Computed values

SrPt3Ga4 [P4/mmm] was studied in DFT-r2SCAN, where its elastic constant (C11) equals 147 GPa, its elastic constant (C12) equals 73.8 GPa, its elastic constant (C13) equals 102 GPa, its elastic constant (C33) equals 144 GPa, its elastic constant (C44) equals 29.4 GPa and its elastic constant (C66) equals 14.5 GPa.
Within r2SCAN+rVV10, C₅H₄CoNO₃P [P2₁/c] is found to have an elastic constant (C11) of 44.2 GPa, an elastic constant (C12) of 19.3 GPa, an elastic constant (C13) of 22.2 GPa, an elastic constant (C22) of 41.3 GPa, an elastic constant (C23) of 21.0 GPa and an elastic constant (C33) of 27.9 GPa.
Within DFT-r2SCAN, Sc₂ZrIr₃ [P4/mmm] is found to have an elastic constant (C11) of 285 GPa, an elastic constant (C12) of 107 GPa, an elastic constant (C13) of 138 GPa, an elastic constant (C33) of 273 GPa, an elastic constant (C44) of 77.6 GPa and an elastic constant (C66) of 72.5 GPa.
ScGaO₃ [C2/c] was studied in DFT-r2SCAN, where its elastic constant (C11) equals 234 GPa, its elastic constant (C12) equals 129 GPa, its elastic constant (C13) equals 123 GPa, its elastic constant (C22) equals 241 GPa, its elastic constant (C23) equals 115 GPa and its elastic constant (C33) equals 301 GPa.
Within DFT-r2SCAN, Sc₃Rh₂Si₃ [Cmcm] is found to have an elastic constant (C11) of 234 GPa, an elastic constant (C12) of 101 GPa, an elastic constant (C13) of 87.6 GPa, an elastic constant (C22) of 218 GPa, an elastic constant (C23) of 86.8 GPa and an elastic constant (C33) of 240 GPa.
Sc₄AgS₂ [Cmcm] was studied in DFT-r2SCAN, where its elastic constant (C11) equals 148 GPa, its elastic constant (C12) equals 77.5 GPa, its elastic constant (C13) equals 46.1 GPa, its elastic constant (C22) equals 134 GPa, its elastic constant (C23) equals 59.6 GPa and its elastic constant (C33) equals 163 GPa.
Sr3Pd4Zn2 [C2/m] was studied in DFT-r2SCAN, where its elastic constant (C11) equals 83.7 GPa, its elastic constant (C12) equals 38.9 GPa, its elastic constant (C13) equals 40.1 GPa, its elastic constant (C22) equals 113 GPa, its elastic constant (C23) equals 49.6 GPa and its elastic constant (C33) equals 95.8 GPa.
Within r2SCAN+rVV10, Cs₂Gd₆N₂Te₇ [C2/m] is found to have an elastic constant (C44) of 15.5 GPa, an elastic constant (C55) of 19.7 GPa, an elastic constant (C66) of 16.4 GPa, an elastic constant (C15) of 1.5 GPa, an elastic constant (C25) of 7.5 GPa and an elastic constant (C35) of 6.8 GPa.
TbV₄Fe₈ [I4/mmm] was studied in DFT-r2SCAN, where its elastic constant (C11) equals 241 GPa, its elastic constant (C12) equals 63.3 GPa, its elastic constant (C13) equals 82.3 GPa, its elastic constant (C33) equals 276 GPa, its elastic constant (C44) equals 73.8 GPa and its elastic constant (C66) equals 43.8 GPa.
Within r2SCAN+U, BaMgVF₇ [P2₁/c] is found to have an elastic constant (C11) of 89.0 GPa, an elastic constant (C12) of 46.9 GPa, an elastic constant (C13) of 41.5 GPa, an elastic constant (C22) of 99.3 GPa, an elastic constant (C23) of 36.8 GPa and an elastic constant (C33) of 126 GPa.
Pt₈Al₂₁ [I4₁/a] was studied in DFT-r2SCAN, where its elastic constant (C11) equals 253 GPa, its elastic constant (C12) equals 107 GPa, its elastic constant (C13) equals 94.6 GPa, its elastic constant (C33) equals 223 GPa, its elastic constant (C44) equals 73.5 GPa and its elastic constant (C66) equals 65.5 GPa.
Within r2SCAN+U+rVV10, ZnCr2F12 [P-1] is found to have an elastic constant (C24) of 2.0 GPa, an elastic constant (C25) of 1.1 GPa, an elastic constant (C26) of -2.9 GPa, an elastic constant (C34) of -0.3 GPa, an elastic constant (C35) of -2.0 GPa and an elastic constant (C36) of -2.5 GPa.
CoRu₂Ir₉ [P4/mmm] was studied in DFT-r2SCAN, where its elastic constant (C11) equals 586 GPa, its elastic constant (C12) equals 233 GPa, its elastic constant (C13) equals 233 GPa, its elastic constant (C33) equals 584 GPa, its elastic constant (C44) equals 271 GPa and its elastic constant (C66) equals 268 GPa.
Ag2NiPdF6 [P-1] was studied in r2SCAN+U, where its elastic constant (C44) equals 15.3 GPa, its elastic constant (C55) equals 15.8 GPa, its elastic constant (C66) equals 15.4 GPa, its elastic constant (C14) equals -5.1 GPa, its elastic constant (C15) equals 6.3 GPa and its elastic constant (C16) equals -8.5 GPa.
Within DFT-r2SCAN, LaCu9Ag2 [R-3m] is found to have an elastic constant (C11) of 171 GPa, an elastic constant (C12) of 91.5 GPa, an elastic constant (C13) of 88.9 GPa, an elastic constant (C33) of 193 GPa, an elastic constant (C44) of 46.9 GPa and an elastic constant (C14) of 4.2 GPa.
Within DFT-r2SCAN, AgSe₂ [Pnnm] is found to have an elastic constant (C11) of 88.3 GPa, an elastic constant (C12) of 51.1 GPa, an elastic constant (C13) of 46.5 GPa, an elastic constant (C22) of 78.6 GPa, an elastic constant (C23) of 43.5 GPa and an elastic constant (C33) of 67.6 GPa.
Within DFT-r2SCAN, Na2CuP [Cmcm] is found to have an elastic constant (C44) of 43.2 GPa, an elastic constant (C55) of 15.7 GPa and an elastic constant (C66) of 11.9 GPa.
ordered Sr₀.₅Ca₀.₅Al₂O₄ [Imm2] was studied in DFT-r2SCAN, where its elastic constant (C11) equals 166 GPa, its elastic constant (C12) equals 54.0 GPa, its elastic constant (C13) equals 44.5 GPa, its elastic constant (C22) equals 195 GPa, its elastic constant (C23) equals 75.7 GPa and its elastic constant (C33) equals 169 GPa.
Within DFT-r2SCAN, Nb5Rh [Cmmm] is found to have an elastic constant (C11) of 266 GPa, an elastic constant (C12) of 170 GPa, an elastic constant (C13) of 145 GPa, an elastic constant (C22) of 281 GPa, an elastic constant (C23) of 146 GPa and an elastic constant (C33) of 293 GPa.
Within DFT-r2SCAN, Sr₂Rh₂Sb [C2/c] is found to have an elastic constant (C46) of 6.2 GPa.
Ca8RhAu2 [C2/m] was studied in DFT-r2SCAN, where its elastic constant (C44) equals 13.5 GPa, its elastic constant (C55) equals 12.7 GPa, its elastic constant (C66) equals 17.0 GPa, its elastic constant (C15) equals 4.7 GPa, its elastic constant (C25) equals 0.6 GPa and its elastic constant (C35) equals 2.5 GPa.
Within r2SCAN+rVV10, 1T-TiSe₂ is found to have an elastic constant (C11) of 120 GPa, an elastic constant (C12) of 27.0 GPa, an elastic constant (C13) of 12.8 GPa, an elastic constant (C33) of 39.2 GPa, an elastic constant (C44) of 13.7 GPa and an elastic constant (C14) of -4.2 GPa. Experimentally, it has a C11 of 120 GPa (trigonal, single crystal, inelastic neutron scattering), a C12 of 42 GPa, a C33 of 39 GPa (trigonal, single crystal, inelastic neutron scattering) and a C44 of 14.3 GPa (trigonal, single crystal, inelastic neutron scattering).
SrZn2F7 [Cmmm] was studied in DFT-r2SCAN (remark: elastically unstable), where its elastic constant (C44) equals 33.9 GPa, its elastic constant (C55) equals 18.2 GPa and its elastic constant (C66) equals -8.5 GPa.
Within DFT-r2SCAN, AgIn(HPO₄)₂ [P2₁/c] is found to have an elastic constant (C11) of 138 GPa, an elastic constant (C12) of 37.3 GPa, an elastic constant (C13) of 54.6 GPa, an elastic constant (C22) of 99.3 GPa, an elastic constant (C23) of 44.7 GPa and an elastic constant (C33) of 175 GPa.